ordered Ge$_{0.75}$Si$_{0.25}$ [R3m, No. 160] (-1% isotropic strain within the (0001) plane) was studied in MACE-MPA-0 (machine-learned potential), where its energy relative to the unstrained cell equals 2.443 meV/atom and its mean in-plane stress, positive in tension equals -1.773 GPa.

As measured, CaRuO3 (Pnma) has a volume of 11.29 Å³/atom (diffraction). CaRuO3 [Cmcm] was studied in GGA-PBEsol, where its volume equals 10.9 Å³/atom.

RbLiCmO$_{3}$ [Cmcm, No. 63] was studied in r²SCAN, where its formation energy with spin-orbit coupling equals -2.421 eV/atom and its states at Fermi level with spin-orbit coupling equals 0.24 per eV per atom.

Mg$_{6}$PtGa$_{2}$ [P$\bar{6}$2m, No. 189] was studied in r²SCAN, where its nearest neighbours (Mg–Pt) equals 2.65 Å and its nearest neighbours (Mg–Ga) equals 2.87 Å.

cubic Laves phase LaAl2 [Fd-3m] was studied in r²SCAN, where its field gradient Vzz (La) equals 0.00 ×10²¹ V/m², its field gradient Vzz (Al) equals 1.49 ×10²¹ V/m², its field gradient's asymmetry (Al) equals 0.00, its quadrupole coupling size (Al) equals 5.29 MHz and its highest NQR line (Al) equals 1.59 MHz.

Ta$_{6}$MoFe [I4/mmm, No. 139] was studied in r²SCAN + spin-orbit coupling, where its orbital moments (spins along c, Fe) equals 0.052 μB and its orbital moments (spins along [1 −1 0], Fe) equals 0.052 μB.

Mg$_{3}$NiAl$_{3}$Si$_{2}$ [P$\bar{6}$2m, No. 189] was studied in r²SCAN, where its plasma frequency equals 4.38 eV, its rms Fermi velocity equals 8.21 ×10⁵ m/s, its resistivity times mean free path equals 22.2 ×10⁻¹⁶ Ω m², its lowest plasma frequency equals 3.67 eV, its highest plasma frequency equals 5.54 eV and its resistivity times mean free path along best axis equals 15.3 ×10⁻¹⁶ Ω m².

Within r²SCAN, CuMnHfS$_{4}$ [Imma, No. 74] (evaluated at temperature T = 600 K) is found to have a lattice thermal conductivity (a) of 2.2 W/(m K), a lattice thermal conductivity (b) of 1.9 W/(m K) and a lattice thermal conductivity (c) of 1.4 W/(m K).

CuZnV$_{2}$O$_{6}$ [C2, No. 5] was studied in r²SCAN+U, where its calculated band gap equals 0.32 eV.

R$\bar{3}$m PtCoO$_{2}$(01$\bar{1}$2) on F$\bar{4}$3m SiGe(110) was studied in r²SCAN+rVV10 (remark: this method failed a lab check: work of separation), where its work of separation equals 2.05 J/m².

Pt2As [C2/m] was studied in r²SCAN, where its states at the Fermi level equals 0.45 per eV per atom.

Within r²SCAN+rVV10, Y$_{5}$InTe$_{4}$ [I4/m, No. 87] is found to have an interband ε2 (3 eV) of 5.8 and an interband ε2 (5 eV) of 7.7.

Within r²SCAN+rVV10, La$_{4}$BiSb$_{2}$Te [P2/m, No. 10] is found to have an elastic constant (C11) of 98.7 GPa, an elastic constant (C12) of 29.7 GPa, an elastic constant (C13) of 44.1 GPa, an elastic constant (C22) of 99.2 GPa, an elastic constant (C23) of 44.4 GPa and an elastic constant (C33) of 83.7 GPa.

Within PBEsol, at the ground state's structure, Gd$_{6}$O(CO$_{3}$)$_{6}$(OH)$_{4}$ [P3, No. 143] is found to have an estimated depth of Ce³⁺'s 5d level below the conduction band of 0.79 eV.

Within r²SCAN, oxygen at the boron position in chromium tetraboride (CrB$_{4}$) [Immm, No. 71] (sublattice concentration 1/24) is found to have a lattice constant a of 2.881 Å, a lattice constant b of 4.816 Å, a lattice constant c of 5.427 Å, a mean distance from the doped site to its 4 nearest neighbours of 1.944 Å and a change in volume per atom of 2.261 %.

Within r²SCAN, La2Ni3Ga4Al [P-4m2] is found to have a nearest neighbours (Ni–Ga) of 2.44 Å, a nearest neighbours (Ga–Al) of 2.55 Å and a nearest neighbours (La–Ni) of 3.19 Å.